DFT results

Task: estimate the r²SCAN+SOC result for the point defect Ni$_{\mathrm{Ir}}$[0] (next to 12 Ir) in Ir$_{3}$Ni in P-6m2 (in the iridium-rich limit, using a cell of 36 atoms) (remark: doubtful: it includes the strain energy of another functional's geometry).
Answer: formation energy -0.42 eV

Q: What does DFT (LDA) give for cubic CaZrO3 in Pm-3m?
A: The lowest optical phonon frequency at Γ (imaginary shown as negative) is -192.0 cm^-1.

Q: What does DFT-r2SCAN give for Ti$_{2}$Mo$_{6}$Al in C2/m?
A: The main component V$_{zz}$ of the EFG tensor at Ti is -2.19 ×10²¹ V/m², the electric field gradient asymmetry η at the titanium nucleus is 0.60, the size of the Ti NMR quadrupolar coupling C$_{Q}$ is 13.1 MHz, the highest Ti NQR frequency is 2.69 MHz, the main component V$_{zz}$ of the EFG tensor at Al is 0.28 ×10²¹ V/m² and the electric field gradient asymmetry η at the aluminum nucleus is 0.98.

Q: What does r²SCAN shifted to the HSE06 gap give for Ba$_{2}$Y(BO$_{3}$)$_{2}$Cl in P2$_{1}$/m?
A: The long-wavelength limit of the optical refractive index n$_{∞}$ is 1.74, the clamped-ion dielectric permittivity ε(∞) is 3.04, the 589 nm refractive index is 1.76, the optical anisotropy Δn in the long-wavelength limit is 0.065, the 589 nm birefringence is 0.068 and the Abbe value is 55.

When Ni5(TeO3)4Cl2 (C2/c) is measured, the volume is 14.85 Å³/atom (diffraction).
Task: estimate the r²SCAN+U+rVV10 result for Ni5(TeO3)4Cl2 in C2/c.
Answer: average volume per atom 14.6 A^3/atom

Task: estimate the r²SCAN+rVV10 result for Sc$_{4}$SbTe$_{3}$(001) surface in I4/mmm (terminated by Sc$_{2}$SbTe over Sc).
Answer: E$_{vac}$ − E$_{F}$ 3.59 eV

Task: estimate the DFT-r2SCAN result for the point defect He$_{\mathrm{i}}$ in ThHfO$_{4}$ in P2/c.
Answer: binding energy E$_{b}$ of one inserted He atom -0.85 eV, V(host + one He atom) − V(host) 2.1 Å³ and change in total magnetization of the cell upon insertion of one He atom 0.00 Bohr magnetons

Task: estimate the r²SCAN+rVV10 result for Ba$_{2}$MnGaSe$_{5}$ in Cmc2$_{1}$.
Answer: 4p orbital population per Ga atom (occupied states) 1.8, 4p orbital population per Se atom (occupied states) 4.9 and occupied Se 4p band center relative to the Fermi level -2.31 eV